Computed values

Crystal; Symmetry; System; Method; Remark; Result; experiment
rock-salt ThN; #225; without spin polarization; r2SCAN; -; volume 17.3 Å³ per atom; ThN (Fm-3m): volume = 17.01 Å³/atom (diffraction)
Ti4CoNi3; #51; -; r2SCAN; -; "product of resistivity and electron mean free path along the least favourable axis 14.6 ×10⁻¹⁶ Ω m²; transport spin polarization P_t -12 %"; -
Cd3Zn2Se3Te2; Cm; -; MACE-MPA-0+D3(BJ) (machine-learned potential); -; "Voigt–Reuss–Hill shear modulus 15.20 GPa; VRH Young's modulus 41.17 GPa; Voigt-Reuss-Hill Poisson ratio ν_VRH 0.354; aggregate compressional wave velocity V_P 3.471 km/s; transverse sound velocity v_t of the polycrystalline aggregate 1.651 km/s; Debye temperature from elastic constants 180.8 K"; -
Rb2PuO2Cl4; C2/m; -; r2SCAN+U; -; "width of the fully spin-polarized energy window below the VBM 0.27 eV; width of the fully spin-polarized energy window above the CBM 0.31 eV"; -
BaSn3O4(11-20) slab; #190; top layer BaO, then Sn, from the bulk band edges; r2SCAN; -; CBM depth below vacuum 1.82 eV; -
SrHfVO5; C2/c; -; r2SCAN+U; elastically unstable; "elastic stiffness C44 16.7 GPa; elastic stiffness C55 70.7 GPa; elastic stiffness C66 22.9 GPa; elastic stiffness C15 41.3 GPa; elastic stiffness C25 2.2 GPa; elastic stiffness C35 -14.3 GPa"; -
BaTeO3(011) slab; #11; top layer Te, then O; r2SCAN; -; outward relaxation of surface Te atoms relative to the slab center 0.38 Å; -
CuNiMnSe3; #11; -; r2SCAN + spin-orbit coupling; -; "MAE per unit volume 0.37 MJ/m³; anisotropy energy E_ani 0.13 meV per magnetic atom; anisotropy field B_a 3.7 T; dimensionless magnetic hardness (κ) 2.75; upper bound on (BH)_max 12 kJ/m³; total spin magnetisation (μ₀M_spin) 0.25 T"; -
Re(0001) deposited on Sr3SiO(100); -; -; r2SCAN+rVV10; -; "minimum interfacial distance 2.51 Å; interface dipole (ID) 3.09 eV"; -
Rh4Zn3In; #166; -; r2SCAN; -; bulk modulus B_0 187 GPa; -
AlGe; #2; -; HSE06; -; calculated bandgap 0.00 eV; -
Ba2LaB18; #123; -; r2SCAN; -; bulk modulus B_0 161 GPa; -
CsBF4; #62; positive charge carriers (holes); HSE06 + spin-orbit coupling; The holes are so heavy that they may hop rather than move in bands, which the calculation assumes; "thermopower S with 1e+18 carriers/cm³ at 600 K 875 μV K⁻¹; thermopower S with 1e+19 carriers/cm³ at 600 K 676 μV K⁻¹; thermopower S with 1e+20 carriers/cm³ at 600 K 478 μV K⁻¹; thermopower S with 1e+21 carriers/cm³ at 600 K 280 μV K⁻¹"; -
BaRhPt; #74; -; r2SCAN; -; DOS(E_F) 0.49 per eV per atom; -
CO2; #60; -; DD-r2SCANH; -; calculated min. direct gap 12.04 eV; -
Cs3Hg2F7; I4/mmm; -; r2SCAN; -; m_h* (ab plane) 0.98 m_0; -
Y2NiIn2Sn4; Cmmm; -; r2SCAN; -; "V_zz at the In nucleus 7.55 ×10²¹ V/m²; η of the EFG at In 0.26; abs(C_Q) for In 141 MHz; highest In NQR frequency 23.4 MHz"; -
Si/Si0.75Ge0.25 on Si0.875Ge0.125(110); -; -; HSE06 + spin-orbit coupling; -; "conduction band offset ΔE_c (positive if lower in Si) 0.105 eV; valence band offset ΔE_v (positive if lower in Si0.75Ge0.25) -0.217 eV; calculated E_g(Si) 1.089 eV; calculated E_g(Si0.75Ge0.25) 0.977 eV"; "the interface of Si with Si0.75Ge0.25: conduction band offset = 20 meV (Si0.75Ge0.25's edge is the higher, film, SiGe compressively strained on unstrained Si, type II, heavily doped, uncertainty at least 60 meV, X-ray photoelectron spectroscopy); the interface of Si0.75Ge0.25 with Si: valence band offset = 0.13 eV (Si0.75Ge0.25's edge is the higher)"
DyMn2Si2(105) slab; #139; -; r2SCAN; -; γ_surf 1.80 J m⁻²; -
RaIn2H6; #160; -; N12; -; hole effective mass (harmonic mean over directions) 1.191 m_0; -
TiCo2PtAl2; #38; -; LDA; doubtful: it includes the strain energy of another functional's geometry; enthalpy of formation -0.72 eV atom⁻¹; -
PtSi(101) deposited on LuPd(111); -; -; r2SCAN+rVV10; -; "ideal work of separation 3.02 J m⁻²; minimum interfacial distance 2.56 Å; work function of PtSi minus that of LuPd 2.28 eV"; -
Ga4GeS4; Pa-3; -; r2SCAN; -; net magnetic moment μ 0.00 μ_B/atom; -
Ta6NbMo5; Cmmm; -; r2SCAN; -; "5d-projected electron count per Ta site in the occupied bands 3.9; centre of gravity of the occupied Ta 5d states with respect to the Fermi energy -1.96 eV; 4d-projected electron count per Nb site in the occupied bands 4.3; centre of gravity of the occupied Nb 4d states with respect to the Fermi energy -1.80 eV; 4d-projected electron count per Mo site in the occupied bands 5.3; centre of gravity of the occupied Mo 4d states with respect to the Fermi energy -1.94 eV"; -